Simulation summary

crystal	symmetry	system	theory	remark	theoretical optical gap [eV]	experiment
trirutile ZnSb2O6	-	geometry optimized with r2SCAN	G0W0 and the Wannier-Mott model, for the lowest exciton, which may be dark or indirect	with the binding by the Wannier–Mott model	3.08	optical gap 3.38 eV (the weak onset of a forbidden direct transition, at an unstated temperature, from a Tauc plot, on a single crystal)
Na2In2GeS6	Cc	geometry optimized at the r²SCAN+rVV10 level	r²SCAN+rVV10 with independent particles and HSE06's gap, where absorption reaches 1 per μm	-	3.56	band gap 3.17 eV (powder, 298 K, UV-vis diffuse reflectance)
orthorhombic LaGaO3	-	geometry optimized with r2SCAN	G0W0 and the Wannier-Mott model, for the lowest exciton, which may be dark or indirect	with the binding by the Wannier–Mott model	5.64	band gap 4.4 eV (orthorhombic perovskite)
α-Bi2Mo3O12	-	geometry optimized with r2SCAN	r²SCAN with independent particles and HSE06's gap, where absorption reaches 1 per μm	-	3.71	band gap 2.88 eV
TeI4	I41/amd	on the r2SCAN+rVV10 structure	G0W0 and the Bethe-Salpeter equation, for the lowest exciton, which may be dark or indirect	-	2.37	-
Mg3Al2Si3O12 garnet	-	geometry optimized with r2SCAN	r²SCAN with independent particles and HSE06's gap, where absorption reaches 1 per μm	-	7.71	band gap 8.7 eV (pyrope, 300 K, normal-incidence specular reflectance)
BaCuSF	P4/nmm	geometry optimized with r2SCAN	r²SCAN with independent particles and HSE06's gap, where absorption reaches 1 per μm	-	2.96	band gap 3.2 eV (298 K, bulk sample, undoped)